ZrSn₂S₆ in C2/m, 2D sheet, 2-layer-thick film; r²SCAN+D3(BJ); cleavage energy 0.30 J m⁻²
PdTe₂ in P3̄m1, uniaxially strained by -3% along [112̄0]; WC; mean atomic volume 24.3 A^3/atom; vs measured: unstrained PdTe2 (P-3m1): volume 23.90 Å³/atom (113 K, diffraction)
NaCuFeF₆ in C2/c; DFT-PBE; volumetric mass density 3.76 g cm⁻³; formation energy ΔEcp relative to the most competing phases 50 meV atom⁻¹; atomisation energy per atom 3.89 eV per atom
KBaVS₄ in P2₁/m; DFT-PBE; total magnetic moment per atom 0.00 μ_B/atom
LiNi₂FeO₄ in P2/c; r²SCAN+U; mean atomic volume 9.1 A^3/atom
PrCoO₃ in R3̄c; r²SCAN+U; volumetric mass density 7.50 g cm⁻³; formation energy ΔEcp relative to the most competing phases -33 meV atom⁻¹; vs measured: PrCoO3 (perovskite, Pnma): density 7.575 g/cm³ (from unit-cell volume)
BiPoI in P3m1; hybrid DFT (HSE06); computed Eg^dir 1.14 eV
Ta₅MoB₄ in P4/m; DFT-PBE; total magnetic moment per atom 0.00 μ_B/atom
MoAl₂ in P4/mmm, (001)-plane biaxial strain: +1.5%, cell clamped out of plane; PET-OMat-S (machine-learned potential) (remark: without LO-TO splitting); ω_max(Γ) 358 1/cm
KPd₂In₃ in R3̄m; r²SCAN+rVV10; mean atomic volume 26.3 A^3/atom
Cs₂Rb₃AgSb₂ in R3̄m, element: Rb; PBEsol, harmonic; 1D u_rms (Rb, 298 K, PBEsol) 0.248 angstrom
InTeCl in C2/m; DD-r²SCANH with spin-orbit coupling; minimum direct energy gap less the fundamental gap with the dielectric-dependent hybrid DD-r²SCANH 0.20 eV
TiCoAs in F4̄3m, lattice parameters set to TiCoSb values; DFT (r2SCAN); total magnetic moment per atom 0.00 μ_B/atom
KNaTe₂ in P6₃/mmc; r²SCAN+rVV10; computed energy gap 0.60 eV
Pb₂HfNbO₆ in P4mm; SevenNet-l3i5 (machine-learned potential); wavenumber of the lowest-lying optical phonon at the Brillouin zone centre (negative if imaginary) -62.29 1/cm
Hf2ZrNbN4 in I-4m2; DFT-PBEsol; wavenumber of the lowest-lying optical phonon at the Brillouin zone centre (negative if imaginary) 128.7 1/cm; phonon-limited in-plane resistivity ρab at 300 K 26.61 micro-ohm cm; phonon contribution to the c-axis resistivity at 300 K 34.38 micro-ohm cm; λep 1.493; electron MFP at 300 K 2.693 nm
Sr₂CuCrO₃S in P4/nmm; DFT (r2SCAN); mean atomic volume 14.6 A^3/atom
2H-WSSe in P6₃mc, Br replacing Se, 1-in-8 replacement; PBE+D3(BJ); cell parameter a 3.206 angstrom; mean dopant–neighbour distance over the 3 closest atoms 2.633 angstrom; relative change in volume per atom 0.076 %
LaAgGeS4 in Ama2; r²SCAN+rVV10; total magnetic moment per atom 0.00 μ_B/atom
Zr₂MnCo₄Sn in R3̄m; DFT (r2SCAN); largest local moment 3.58 Bohr magnetons; net magnetization 0.69 T; spin polarization ratio at the Fermi energy (absolute value) 99 %; E(lowest non-FM order) − E(FM) 39 meV per magnetic atom
BaSn₃ in Pm3̄m; DFT-PBE; volumetric mass density 6.61 g cm⁻³; formation energy ΔEcp relative to the most competing phases 82 meV atom⁻¹; atomisation energy per atom 3.24 eV per atom; density of states at the Fermi energy 0.25 per eV per atom
Li₅CoN₂ in P6/mmm; DFT (r2SCAN); largest local moment 1.58 Bohr magnetons; net magnetization 0.00 T; spin polarization ratio at the Fermi energy (absolute value) 0.0 %; E(lowest non-FM order) − E(FM) -41 meV per magnetic atom
Pb₄Te₃Se in Pm3̄m; DFT-PBEsol; bulk modulus B 47 GPa
Na₂Mn₃O₆ in C2/m; r²SCAN+U (remark: the magnetic order is undecided); largest local moment 4.10 Bohr magnetons; net magnetization 0.00 T; E(lowest non-FM order) − E(FM) -34 meV per magnetic atom